compound & space group & case & method & result & lab value \\
\hline
TiAg & P$\bar{3}$m1, no. 164 & - & PET-OMAD-S (machine-learned potential) & volume per atom 16.7 Å³/atom & TiAg (P4/mmm): volume 17.17 Å³/atom (diffraction) \\
Li$_{5}$Sn$_{2}$ & R$\bar{3}$m, no. 166 & - & DFT (PBE) & magnetic moment per atom 0.00 μ_B/atom & - \\
1T-palladium ditelluride & - & at 2 GPa & DFT (PBE) & average DOS within approximately ±0.2 eV of the Fermi level 0.494 states/eV per atom; average band velocity magnitude at E$_{F}$ 6.609 10⁵ m/s & - \\
rutile SnO2 & P42/mnm & - & an optimally tuned hybrid (PBE-based, with a spin-orbit correction) & calculated energy difference ΔE$_{g}$ between the smallest direct and fundamental band gaps using the optimally tuned (OT) hybrid 0.00 eV & - \\
MnPdGe & Pnma, no. 62 & - & r2SCAN meta-GGA & calculated density 8.43 g cm⁻³; energy above the convex hull of competing phases 22 meV atom⁻¹; cohesive energy per atom 4.12 eV/atom; D(E$_{F}$) 0.41 per eV per atom & - \\
Ge$_{2}$OsS$_{2}$ & P2$_{1}$/c, no. 14 & - & r2SCAN meta-GGA & calculated density 7.70 g cm⁻³; energy above the convex hull of competing phases 97 meV atom⁻¹; cohesive energy per atom 4.57 eV/atom & - \\
cadmium zirconate (CdZrO$_{3}$) & R$\bar{3}$, no. 148 & - & DFT-LDA & lowest Γ-point phonon frequency excluding acoustic modes (imaginary reported as negative) 115.8 cm^-1 & - \\
HfTaO$_{4}$ & C2/m, no. 12 & - & r2SCANh & calculated lowest direct bandgap 1.46 eV; calculated density 9.71 g cm⁻³; energy above the convex hull of competing phases 86 meV atom⁻¹ & - \\
K2LaCuNbO7 & I4mm & - & r2SCAN meta-GGA & enthalpy of formation -2.25 eV/atom & - \\
ThPb & Fm$\bar{3}$m, no. 225 & - & r2SCAN+rVV10 & volume per atom 33.6 Å³/atom & ThPb (I41/amd): volume 29.15 Å³/atom (diffraction) \\
TaW$_{2}$N$_{3}$ & P$\bar{6}$m2, no. 187 & (11$\bar{2}$0) face, 4.4 Å film & PET-OMat-S (machine-learned potential) & surface energy per unit area 2.06 J m⁻² & - \\
thallium metal (Tl) & P6$_{3}$/mmc, no. 194 & - & DFT (PBE) & volume per atom 31.4 Å³/atom & volume 28.57 Å³/atom (297 K, diffraction) \\
CuZr$_{3}$S$_{6}$ & Cm, no. 8 & - & r2SCAN meta-GGA & volume per atom 20.7 Å³/atom & - \\
brucite (MgH$_{2}$O$_{2}$) & - & +2% biaxial strain in the (0001) plane & PBE+D3(BJ) & elastic stiffness c33 73.12 GPa; elastic stiffness c44 29.42 GPa; E$_{strain}$ 3.537 meV atom⁻¹; mean in-plane stress (negative in compression) 3.826 GPa; polycrystalline Poisson's ratio ν (Hill average) 0.178 & unstrained MgH2O2 (brucite, trigonal, P-3m1): C33 46.3 GPa (single crystal, 300 K, Brillouin scattering), C44 21.7 GPa (single crystal, 300 K, Brillouin scattering) \\
LiBaCuS2 & P4/nmm & - & HSE06 hybrid DFT & calculated lowest direct bandgap 1.72 eV & - \\
LiLu2Al & Fm-3m & - & r2SCAN meta-GGA & magnetic moment per atom 0.00 μ_B/atom & - \\
MnCuGe & F$\bar{4}$3m, no. 216 & - & r2SCAN meta-GGA & magnetic moment per atom 1.35 μ_B/atom & - \\
Br & Cmcm & - & r2SCAN+rVV10 & volume per atom 31.1 Å³/atom & Br (Cmce): volume 32.25 Å³/atom (80 K, diffraction) \\
InAs: the InAs(110) surface with 1 O and 2 S added, structure 2c2626 & - & - & r2SCAN meta-GGA & net change in energy since the start -3.34 eV & - \\
KLa$_{2}$CuS$_{6}$ & C2/c, no. 15 & - & r2SCAN+rVV10 & calculated density 3.91 g cm⁻³; energy above the convex hull of competing phases 11 meV atom⁻¹; cohesive energy per atom 4.80 eV/atom & - \\
CaCoNi3B & P6/mmm & - & r2SCAN meta-GGA & enthalpy of formation -0.22 eV/atom & - \\
ScMoB$_{4}$ & Cmmm, no. 65 & - & r2SCAN meta-GGA & calculated density 5.16 g cm⁻³; energy above the convex hull of competing phases 131 meV atom⁻¹; cohesive energy per atom 6.38 eV/atom; D(E$_{F}$) 0.06 per eV per atom & - \\
LiLu2O2N & P-3m1 & - & r2SCAN meta-GGA & high-frequency dielectric constant ε$_{∞}$ 4.96; lowest zone-centre optical mode frequency 80 cm^-1; highest Γ-point phonon frequency including LO–TO splitting 626 cm^-1 & - \\
Rb$_{2}$CuRhBr$_{6}$ & I4, no. 79 & - & r2SCAN+rVV10 & enthalpy of formation -1.09 eV/atom & - \\
Hg$_{4}$BClF$_{3}$ & Pm, no. 6 & - & r2SCAN+rVV10 & calculated density 7.26 g cm⁻³; cohesive energy per atom 2.91 eV/atom; D(E$_{F}$) 0.08 per eV per atom & - \\
inverse perovskite Sr$_{3}$NSb & - & - & RPBE & calculated bandgap 0.26 eV & optical gap 1.15 eV (at an unstated temperature, by diffuse reflectance, on a powder) \\
LaLu$_{2}$Bi$_{3}$ & P6$_{3}$/mcm, no. 193 & - & r2SCAN meta-GGA & calculated density 9.37 g cm⁻³; energy above the convex hull of competing phases 88 meV atom⁻¹; cohesive energy per atom 4.20 eV/atom; D(E$_{F}$) 0.13 per eV per atom & - \\
Ba$_{2}$ZrTiO$_{6}$ & P4mm, no. 99 & - & HSEsol & calculated bandgap 3.90 eV & Ba2ZrTiO6 (alloy, Pm-3m): band gap 3.3 eV (diffuse reflectance) \\
tetragonal SiS2 & I-42d & - & DFT (PBEsol) & lowest Γ-point phonon frequency excluding acoustic modes (imaginary reported as negative) 114.7 cm^-1 & - \\
TiNbO$_{3}$ & R3c, no. 161 & - & r2SCAN+U & magnetic moment per atom 0.00 μ_B/atom & - \\
SrCd$_{4}$ & I4/mmm, no. 139 & - & DFT (PBEsol) & calculated density 6.926 g cm⁻³; mean nearest-neighbor separation 2.948 Å; length of lattice vector a 4.526 Å; lattice parameter c 12.57 Å; average Cd-site bond length (first coordination sphere) 2.858 Å & - \\
Ru$_{3}$B$_{5}$ & P$\bar{6}$m2, no. 187 & - & r2SCAN meta-GGA & bulk resistivity at room temperature 13.3 μΩ cm & - \\